DFT results

* Ca4BiAsI2 [R-3m, #166]: a learned potential, harmonic, on a structure that the potential relaxed and DFT didn't upper-to-lower edge frequency ratio of the lowest phonon band gap (machine-learning potential, 1 if no gap) 1, zero-point energy from a machine-learned potential 22.5 meV atom⁻¹, harmonic lattice entropy at 298 K from ML force field phonons 341.6 J/(mol K)
* Sc3InN4 [Pm-3m]: PET-OMAD-S (machine-learned potential) average linear CTE at 300 K 9.031 ppm/K, mode-averaged Grüneisen parameter at T = 300 K 1.867, molar heat capacity at constant pressure and 300 K 159.60 J/(mol K), 298.15 K entropy 144.72 J/(mol K)
* In3AlP4 [P3m1]: DFT-PBEsol 298.15 K entropy 238.24 J/(mol K)
* Y-Os compound YOs2 [Fd-3m, #227]: PBEsol with the coupling to phonons Sommerfeld constant γ 17.80 mJ/(mol K²); vs expt.: YOs2 (P63/mmc): Sommerfeld coefficient = 11.1 mJ/(mol K²) (from the heat capacity, on a polycrystal)
* Ga3Si5P2 [R3m]: PBEsol, quasi-harmonic to first order, at constant pressure, with the electrons' part, if any molar heat capacity Cp at 300 K using the PBEsol functional 213 J/(mol K)
* CdZnSSe [P3m1, #156]: PET-OMAD-S (machine-learned potential) 298.15 K entropy 146.56 J/(mol K)
* Nb [Im-3m, #229], under an applied pressure of 6 GPa: DFT-PBEsol average linear CTE at 300 K 6.380 ppm/K, mode-averaged Grüneisen parameter at T = 300 K 1.613, molar heat capacity at constant pressure and 300 K 24.88 J/(mol K), 298.15 K entropy 34.29 J/(mol K); vs expt.: Nb (Im-3m) at ambient pressure: Grüneisen parameter = 1.68 (at normal volume (V/V0 = 1)), standard entropy = 36.4 J/(mol K) (298.15 K, evaluated compilation); Nb (bcc, Im-3m) at ambient pressure: linear thermal expansion coefficient = 7.1 10⁻⁶/K (291 to 373 K), heat capacity = 24.6 J/(mol K) (298.15 K)
* Rb3AuGe4 [Pmmn], temperature: 300: PET-OMAD, anharmonic (SCPH), at 300 K, on a structure that the potential relaxed and DFT didn't SCPH atomic volume at 300 K using a machine learning interatomic potential 33.05 A^3/atom, S_vib (300 K, SCPH, MLIP) 384.0 J/(mol K); vs expt.: volume = 32.68 Å³/atom (diffraction)
* CuZnTlP4 [I-4m2], element: Tl: a learned potential, harmonic, on a structure that the potential relaxed and DFT didn't upper-to-lower edge frequency ratio of the lowest phonon band gap (machine-learning potential, 1 if no gap) 1.1, zero-point energy from a machine-learned potential 39.1 meV atom⁻¹, harmonic lattice entropy at 298 K from ML force field phonons 241.5 J/(mol K), centroid of the Tl partial VDOS from a machine-learned force field (MLFF) 29 cm⁻¹, rms displacement of Tl along one axis at 298 K from a machine-learned potential 0.214 Å
* CaPd2P2 (calcium palladium phosphide) [I4/mmm, #139]: DFT-PBEsol frequency of the lowest Γ-point optical mode (negative values denote imaginary frequencies) 80.12 cm⁻¹, average linear CTE at 300 K 13.87 ppm/K, mode-averaged Grüneisen parameter at T = 300 K 2.220, molar heat capacity at constant pressure and 300 K 119.40 J/(mol K), 298.15 K entropy 162.00 J/(mol K)
* TaCO4 [Cmmm, #65]: PBEsol, harmonic top-to-bottom frequency ratio of the lowest-lying gap in the PBEsol phonon spectrum (1 when there is no gap) 1.06, PBEsol zero-point energy 94.4 meV atom⁻¹, S_vib (298 K, PBEsol) 109.2 J/(mol K)
* Ni3Zn3Si4 (nickel zinc silicide) [Im-3m, #229]: a learned potential, quasi-harmonic to first order, at constant pressure, on a structure that the potential relaxed and DFT didn't molar heat capacity Cp at 300 K using a machine-learning force field 229 J/(mol K)
* Li4MoO5 (lithium molybdenum oxide) [P-1, #2]: a learned potential, quasi-harmonic to first order, at constant pressure, on a structure that the potential relaxed and DFT didn't molar heat capacity Cp at 300 K using a machine-learning force field 192 J/(mol K)
* Ru3OsSi4 (ruthenium osmium silicide) [Im-3m, #229]: PET-OMAD-S (machine-learned potential) average linear CTE at 300 K 9.371 ppm/K, mode-averaged Grüneisen parameter at T = 300 K 2.433, molar heat capacity at constant pressure and 300 K 181.44 J/(mol K), 298.15 K entropy 204.16 J/(mol K)
* Mo6SiGe [Pm-3, #200]: PET-OMAD-S (machine-learned potential) average linear CTE at 300 K 5.978 ppm/K, mode-averaged Grüneisen parameter at T = 300 K 1.665, molar heat capacity at constant pressure and 300 K 183.28 J/(mol K), 298.15 K entropy 211.04 J/(mol K)
* cubic Na3Sb: DFT (LDA) frequency of the lowest Γ-point optical mode (negative values denote imaginary frequencies) 92.14 cm⁻¹, average linear CTE at 300 K 41.77 ppm/K, mode-averaged Grüneisen parameter at T = 300 K 1.986, molar heat capacity at constant pressure and 300 K 103.68 J/(mol K), 298.15 K entropy 167.72 J/(mol K); vs expt.: Na3Sb (P63/mmc): standard entropy = 176.2 J/(mol K) (298 K)